First-principles data

According to r2SCAN meta-GGA, LiTi2V2O6 [R-3] (remark: the magnetic order is undecided) has a highest magnetic moment on any atom of 1.91 μ_B and a volume magnetization μ_0M of 0.00 T. According to r2SCAN+U, Sc2V2O7 [C2/m] (remark: the magnetic order is undecided) has a highest magnetic moment on any atom of 0.80 μ_B, a volume magnetization μ_0M of 0.17 T and a min(E_non-FM) − E_FM of 1 meV per magnetic atom. According to r2SCAN meta-GGA, MnRh2Se4 [Fd-3m] has a highest magnetic moment on any atom of 4.13 μ_B, a volume magnetization μ_0M of 0.00 T and a min(E_non-FM) − E_FM of -74 meV per magnetic atom. According to DFT (PBE), barium pernitride (BaN2) [Pa-3] has a highest magnetic moment on any atom of 0.27 μ_B, a volume magnetization μ_0M of 0.00 T and a min(E_non-FM) − E_FM of -48 meV per magnetic atom. At the r2SCAN meta-GGA level, V2FePt3 [Cmmm] shows a highest magnetic moment on any atom of 3.15 μ_B, a volume magnetization μ_0M of 0.00 T, a magnitude of the spin polarisation P at the Fermi energy of 0.0 % and a min(E_non-FM) − E_FM of -192.6 meV per magnetic atom. At the r2SCAN+U level, Sr3Fe2O7 [I4/mmm] shows a highest magnetic moment on any atom of 3.48 μ_B, a volume magnetization μ_0M of 0.62 T, a magnitude of the spin polarisation P at the Fermi energy of 100 % and a min(E_non-FM) − E_FM of 1 meV per magnetic atom. Measurements on Sr3Fe2O7 (I4/mmm) find an ordered moment of 3.58 μB (for Fe, give or take 0.11, the in-plane moment of an elliptical helix, smaller along c, at 10 K, by neutron diffraction, on a single crystal). At the PBE+U level, FeF3 [Fd-3m] shows a highest magnetic moment on any atom of 4.02 μ_B, a volume magnetization μ_0M of 0.00 T and a min(E_non-FM) − E_FM of -97 meV per magnetic atom. Experiment gives it an ordered moment of 3.32 μB (pyrochlore, for Fe, neutron diffraction). Experiment gives FeF3 (R-3c) a saturation magnetisation of 0.00402 T (300 K, weak ferromagnetic moment). According to r2SCAN+U, Ba2NiNbO6 [R-3m] has a highest magnetic moment on any atom of 1.72 μ_B, a volume magnetization μ_0M of 0.00 T and a min(E_non-FM) − E_FM of -1 meV per magnetic atom.